Formula, Space group, Case, experiment, Functional, Remark, Result
As2FeO6, No. 12, -, -, r2SCAN+U, -, average vibrational frequency of the iron atoms 182 cm^-1; average vibrational frequency of the arsenic atoms 321 cm^-1; average vibrational frequency of the oxygen atoms 521 cm^-1
Al5Ni, -, "slab cut parallel to the (110) plane, ≈8 Å thick, Al → Cu substitution at the outermost Al sites", -, r²SCAN, -, vacuum work function 4.41 eV
CuLaPdY, No. 216, -, -, r²SCAN, -, imaginary part of the interband dielectric function at 3 eV 13; imaginary part of the interband dielectric function at 5 eV 8.4
AlBiHf2Pd2, No. 122, -, -, r²SCAN, -, "electron density-of-states effective mass 0.62 m_e; 300 K effective density of conduction-band states N_C 1.2e+19 cm⁻³; gap to the next-higher conduction band 0.68 eV; hole effective mass m_p* 0.83 m_e; m*_DOS,h 2.9 m_e; effective DOS N_v (T = 300 K) 1.2e+20 cm⁻³"
GaGeHSr, No. 156, -, -, r²SCAN, -, E_f -0.59 eV/atom
Na2Al2Se3, C2/m, -, -, r2SCAN shifted to the HSE06 gap, -, direct-transition absorption onset at α = 1 × 10⁴ cm⁻¹ 2.91 eV; calculated absorption edge offset above E_g 0.30 eV; direct-transition absorption onset at α = 10 × 10⁴ cm⁻¹ 3.43 eV; 589 nm absorption coefficient due to k-conserving transitions 0.00 per μm; ideal solar conversion efficiency of a 0.5 micron thick PV cell without phonon-assisted absorption 5.2 %
Ni8Pt2Rh, No. 12, -, -, r²SCAN, -, Ni 3d orbital occupancy per atom 8.8; occupied Ni 3d band center relative to the Fermi level -2.25 eV; Rh 4d orbital occupancy per atom 8.4; occupied Rh 4d band center relative to the Fermi level -3.15 eV; Pt 5d orbital occupancy per atom 9.0; occupied Pt 5d band center relative to the Fermi level -3.99 eV
Co2O3Te, No. 15, -, -, r2SCAN+U, -, elastic modulus c46 -12.3 GPa
Bi2(SeO3)2(SeO4), C2/c, holes, -, r2SCAN+SOC, "The holes are so heavy that they may hop rather than move in bands, which the calculation assumes", maximum power factor per unit relaxation time (PF/τ) at 300 K 4.7 ×10¹⁰ W/(m K² s); maximum power factor per unit relaxation time (PF/τ) at 600 K 4.3 ×10¹⁰ W/(m K² s); maximum power factor per unit relaxation time (PF/τ) at 900 K 4.7 ×10¹⁰ W/(m K² s)
PdTe, R3m, -, PdTe (P63/mmc): volume 21.17 Å³/atom (diffraction), OFR2, -, cell volume per atom 22.2 Å³/atom
C5Hf6N, No. 12, -, -, r²SCAN, -, density of states at the Fermi level with spin-orbit coupling 0.14 per eV per atom; E_coh (SOC) 7.85 eV/atom
Rh3Ru3Ta2, No. 47, -, -, r²SCAN, -, elastic modulus c44 208 GPa; elastic modulus c55 214 GPa; elastic modulus c66 200 GPa
Hf3O4, No. 15, -, -, r²SCAN, -, cell volume per atom 13.2 Å³/atom
Nd4O4Se3, No. 38, -, -, r2SCAN+SOC, -, intrinsic a-axis conductivity per unit relaxation time (σ_a/τ) at T = 900 K 0.0013 ×10¹⁸ per Ω m s; undoped conductivity σ along lattice vector b divided by scattering time τ at 900 K 0.00012 ×10¹⁸ per Ω m s; c-axis electrical conductivity per relaxation time σ/τ of the undoped material at 900 K 2e-05 ×10¹⁸ per Ω m s
Bi2O4Zn, No. 12, free holes, -, HSE06+SOC, -, maximum power factor per unit relaxation time (PF/τ) at 300 K 6.0 ×10¹⁰ W/(m K² s); maximum power factor per unit relaxation time (PF/τ) at 600 K 20 ×10¹⁰ W/(m K² s); maximum power factor per unit relaxation time (PF/τ) at 900 K 37 ×10¹⁰ W/(m K² s)
Ru(0001) bonded to Mo-terminated MoC(0001) (tungsten carbide type), -, -, -, r2SCAN+rVV10, -, interface separation energy 5.56 J m⁻²; work of adhesion (capped at twice the metal surface energy) 5.56 J m⁻²; wetting angle θ 44.4 deg; interface spacing 2.22 Å
Al3Ba5In2Sn, No. 187, -, -, r²SCAN, -, imaginary part of the interband dielectric function at 0.5 eV 13; imaginary part of the interband dielectric function at 0.75 eV 17; imaginary part of the interband dielectric function at 1 eV 25; imaginary part of the interband dielectric function at 1.25 eV 24; imaginary part of the interband dielectric function at 1.5 eV 20; imaginary part of the interband dielectric function at 2 eV 17
Pd3PtSr6, No. 11, -, -, r²SCAN, -, g(E_F) 0.41 per eV per atom
IN2Sr4, No. 166, -, -, r2SCAN+rVV10, -, shortest Sr–N bond length 2.62 Å; shortest Sr–I bond length 3.42 Å
SiTa, No. 62, -, -, PBEsol, -, lowest Γ-point phonon frequency excluding acoustic modes (imaginary reported as negative) 99.59 cm^-1
Ru(0001) on Ta2O5(100) (B-type pentoxide structure), -, -, -, r2SCAN+rVV10 with HSE06 band edges, -, Φ_Bn 1.16 eV
Rb2CaCuCl5, Cmc21, -, -, r2SCAN+rVV10, -, convex hull distance ΔE_hull 24 meV atom⁻¹; cohesion energy 3.72 eV/atom; ρ_calc 3.05 g/cm3
CrRh2, No. 189, -, -, PBEsol+DMFT, -, largest persistent d-electron local moment in the paramagnet 0.698 μB; largest unscreened (instantaneous) d-shell local moment 2.252 μB; quasiparticle mass enhancement factor m*/m_b 1.399
F6Sr2V, No. 14, -, -, r2SCAN+U, -, pressure coefficient of the band gap dE_g/dP 155 meV/GPa; calculated bandgap volume deformation potential α_V -5.16 eV; calculated direct-gap volume deformation potential a_V -5.16 eV; logarithmic volume derivative of the magnetic moment 0.00; bulk modulus 33.3 GPa
Mn2O12S3, No. 148, temp. 600 K, -, r2SCAN+U, -, cutoff frequency for 50% of the phonon heat transport in 100 nm grains 49 cm^-1
BO4SrY, No. 62, conduction electrons, -, r2SCAN+SOC, -, maximum power factor divided by relaxation time at 600 K with a Seebeck coefficient magnitude of at least 100 μV/K 9.6 ×10¹⁰ W/(m K² s)
InSr6Zn, No. 65, -, -, PBEsol, -, E_f -0.15 eV/atom
Ba2CdMgSe6Zn2, No. 12, -0.8% (010) biaxial strain, -, HSE06, -, calculated VBM–CBM gap 2.79 eV
PtSeY2, No. 63, -, -, r²SCAN, -, E_f -1.69 eV/atom
Cd2MgSSe2, No. 156, "Bi_Se defect (next to 3 Cd and 3 Mg), 1 of 18 replaced", -, r²SCAN, "doubtful: the moment doesn't fit the electron count, so bands are partly filled on this k-mesh", net spin magnetic moment per cell 0.778 μB; max. atomic spin moment m_s 0.218 μB
NW, No. 194, -, NW (P-6m2): volume 10.23 Å³/atom (diffraction), PET-OMat-S (machine-learned potential), -, cell volume per atom 10.2 Å³/atom
FeZn2, No. 63, -, -, r²SCAN, -, nearest-neighbour Fe–Fe distance 2.52 Å; shortest Fe–Zn bond length 2.58 Å; nearest-neighbour Zn–Zn distance 2.59 Å